DFT results

formula & symmetry & case & observed & method & remark & result \\
\hline
(11-20)-oriented hexagonal delafossite silver ferrite surface & - & outermost layer a half layer of AgFeO2, subsurface AgFeO2, from the bulk band edges & - & r2SCAN+U & - & surface ionization energy 5.35 eV \\
Ir2Ti3Zn & #123 & - & - & r2SCAN & - & mean interband ε2 from 800 to 2500 nm 35 \\
Ba2Bi2O2S3 & #12 & - & - & r2SCAN & - & mean distance from the S site to its first shell of neighbours 3.098 Å \\
Cl2In2O5Sb2 & #2 & - & - & r2SCAN+rVV10 & - & exfoliation energy 17.1 meV/Å²; exfoliation energy 39 meV/atom; layer ionisation energy 6.99 eV; layer electron affinity 2.94 eV \\
Rb2PbMgF6 & Fm-3m & - & - & r2SCAN & - & nearest neighbours (Mg–F) 1.99 Å; nearest neighbours (Pb–F) 2.41 Å; nearest neighbours (Rb–F) 3.12 Å \\
CrO6PtY & #163 & - & - & r2SCAN & - & plasma frequency 0.69 eV; rms Fermi velocity 0.79 ×10⁵ m/s; resistivity times mean free path 88.1 ×10⁻¹⁶ Ω m²; lowest plasma frequency 0.66 eV; highest plasma frequency 0.74 eV; resistivity times mean free path along best axis 78.9 ×10⁻¹⁶ Ω m² \\
cubic BeSe(100) covered by orthorhombic SrCO3(101) & - & - & - & r2SCAN+rVV10 & - & work of separation 1.12 J/m²; shortest distance across 1.58 Å; interface dipole -2.71 eV \\
Cu3Hf2Ni & #99 & - & - & r2SCAN & - & elastic constant (C11) 196 GPa; elastic constant (C12) 143 GPa; elastic constant (C13) 117 GPa; elastic constant (C33) 263 GPa; elastic constant (C44) 62.7 GPa; elastic constant (C66) 120 GPa \\
B2O3S3SnZr & #1 & - & - & r2SCAN & - & volume 18.0 Å³ per atom \\
A15 SnV3 & #223 & biaxially strained by -0.5% in the (111) plane & unstrained SnV3 (Pm-3n): volume 15.39 Å³/atom (diffraction) & PBEsol & - & volume 14.7 Å³ per atom \\
B21W5 & #176 & - & - & revPBE+D3 & - & isotropic shear modulus 260 GPa; isotropic Young's modulus 605 GPa; isotropic Poisson's ratio 0.162 \\
Mn3Sn & #221 & - & Mn3Sn (phase not stated): ordered moment 3 μB (for Mn, approximate, non-collinear 120 degree order) & PBEsol & not the ground state & density of states within about 0.2 eV of the Fermi level 1.383 states/eV per atom; mean Fermi velocity 1.735 10⁵ m/s; spin polarisation near the Fermi level 2.25 %; largest spin moment on one atom 2.009 μB \\
CoGeHo & #62 & - & - & r2SCAN & - & percent change of axes for 1 percent of volume (a) 0.34; percent change of axes for 1 percent of volume (b) 0.24; percent change of axes for 1 percent of volume (c) 0.42 \\
ZnMoF5 & P21/c & - & - & r2SCAN+U & - & shear modulus 19.3 GPa; Young's modulus 42.9 GPa; Poisson ratio 0.11; density 4.46 g/cm³; hydrostatic bulk modulus 13.9 GPa; universal anisotropy index 2.9 \\
BiSb & Imm2 & - & - & r2SCAN+rVV10 & - & reflectance (450 nm) 82 %; reflectance (550 nm) 80 %; reflectance (633 nm) 78 %; reflectance (650 nm) 77 % \\
Ba5F5GaLiN3 & #62 & - & - & HSE06 & - & calculated band gap 2.29 eV \\
zincblende aluminum arsenide & - & interstitial Cr diffusion, charge state +1, unpaired electrons: 5 & - & r2SCAN & - & migration barrier (in all three dimensions) 0.73 eV \\
AgScS2 & R-3m & - & - & HSE06 & - & calculated least direct gap 2.93 eV; calculated band gap with spin-orbit coupling 2.45 eV \\
interface between MoRu and a-ZrO2 & - & - & - & r2SCAN with HSE06 band edges & a learned potential made the glass; doubtful & hole barrier 3.754 eV \\
fluorite-type cobalt disilicide & #225 & - & - & r2SCAN & - & wavelength (dip in reflectance) 600 nm; reflectance (dip in reflectance) 20 % \\
InSe3Y & #160 & - & - & HSE06 & - & calculated band gap 1.51 eV \\
ScFeO3 & Amm2 & on the lattice of TiFeO3 & - & SevenNet-0 (machine-learned potential) & - & lowest optical phonon at the zone centre (negative if imaginary) 137.0 cm⁻¹ \\
AsCa4OSb & #107 & - & - & M05-2X & - & calculated smallest direct gap 4.562 eV \\
HfLi2MoO6 & #146 & - & - & r2SCANh & - & net moment 0.00 μB per atom \\